Simulation summary

Q: What does r²SCAN+rVV10 give for ZnHfSnInOx glass (Zn:Hf:Sn:In = 53:17:16:14) (remark: a learned potential made the glass; this method failed its lab check; its conductivities tend to be low)?
A: The thermal conductivity (Allen-Feldman, 100 K) is 0.455 W/(m K), the thermal conductivity (Allen-Feldman, 150 K) is 0.601 W/(m K), the thermal conductivity (Allen-Feldman, 200 K) is 0.703 W/(m K), the thermal conductivity (Allen-Feldman, 250 K) is 0.773 W/(m K), the thermal conductivity (Allen-Feldman, 400 K) is 0.881 W/(m K) and the thermal conductivity (Allen-Feldman, 500 K) is 0.913 W/(m K).

Task: estimate the r²SCAN + SOC result for holes in BiCuSnS4 (Imma) (remark: The undoped crystal's own electrons and holes change the coefficient by 10 μV/K or more up to 10²⁰ per cm³ at 300 K, up to 10²⁰ at 600 K and up to 10²¹ at 900 K, and the second set's often at heavier doping and lower temperature too. Those values, of which some even have their sign reversed, hang on the overlap, and on giving electrons and holes the same relaxation time. r2SCAN can close a real gap. HSE06 gives these bands a gap of 0.29 eV).
Answer: maximum power factor divided by relaxation time at 300 K 15 ×10¹⁰ W/(m K² s), maximum power factor divided by relaxation time at 600 K 23 ×10¹⁰ W/(m K² s) and maximum power factor divided by relaxation time at 900 K 22 ×10¹⁰ W/(m K² s)

Q: What does r2SCAN give for the Mg4PdAu3 (0001) surface (R-3m) (top layer Au, then Mg, Au and Mg and, on the other side, top layer Mg, then Au and Mg)?
A: The surface energy averaged over both terminations is 1.08 J m-2 and the mean direction-averaged surface stress (tensile positive) is 0.6 N/m.

Q: What does HSE06+D3(BJ) give for WMoS4 (P-6m2) (+4.5% biaxial strain in the (0001) plane)?
A: The theoretical band gap is 0.47 eV.
In the lab, unstrained WMoS4 (alloy, P63/mmc) shows a band gap of 1.4 eV (photoluminescence at ambient conditions).

Q: What does r²SCAN+rVV10 give for Fr3TcO3 (P21/m)?
A: The formation energy relative to the convex hull is 0.0 meV/atom, the density is 6.98 g/cm3 and the ΔE_f with SOC is -1.491 eV/atom.

Task: estimate the r²SCAN+rVV10 result for Ga2GeS (I-42d).
Answer: contribution of {001} to the surface area of the equilibrium crystal shape (ECS) 1 %

Q: What does r²SCAN + SOC give for CsCr(CO3)2 (R-3)?
A: The Cr orbital magnetic moment (spin quantization axis along c) is -0.027 μB and the Cr orbital moment for magnetization along the a axis is -0.027 μB.

Task: estimate the r²SCAN+SOC result for the ZrTaIr2 (110) surface (P4/mmm) (6.3 Å film).
Answer: density of electronic states g(E) within roughly 0.2 eV on either side of the Fermi level 0.857 states/eV per atom

Task: estimate the HSE06 result for the O(i) defect in BiB2O4F (P32).
Answer: (2+/1+) CTL above the VBM 0.68 eV, (2+/1+) CTL below the CBM 5.27 eV, (1+/0) CTL above the VBM 1.24 eV, (1+/0) CTL below the CBM 4.71 eV, (0/2-) CTL above the VBM 3.22 eV and (0/2-) CTL below the CBM 2.73 eV

Task: estimate the r2SCAN result for Sc6Co2Ru (Immm).
Answer: average volume per atom 18.8 Å^3/atom

Task: estimate the r²SCAN with HSE06 band edges result for the C(As) defect in chalcopyrite magnesium silicon arsenide (remark: further charges may be stable).
Answer: unpaired electron count at charge 0 1 and unpaired electron count at charge -1 0.00

Task: estimate the HSE06 result for strontium aluminum niobate (Fm-3m) (+0.75% biaxial strain in the (111) plane).
Answer: average volume per atom 11.9 Å^3/atom

Task: estimate the r2SCAN result for Sc4Ni2PdIn (R-3m).
Answer: abs(C_Q) for Pd 33.3 MHz, position of the highest-frequency peak in the palladium NQR spectrum 9.99 MHz, V_zz at the In nucleus -3.27 ×10²¹ V/m², In quadrupolar asymmetry parameter η_Q 0.00, abs(C_Q) for In 61.1 MHz and position of the highest-frequency peak in the indium NQR spectrum 10.2 MHz

Q: What does LDA give for Ta3NbCo4Si4 (P-43m)?
A: The K_0 is 228 GPa.

Task: estimate the r²SCAN+rVV10 result for C5H8O5Zn (P21/c).
Answer: E_f -0.75 eV/atom

Task: estimate the r2SCAN result for BiMg2O4 (C2/m).
Answer: DOS at E_F with SOC 0.17 per eV per atom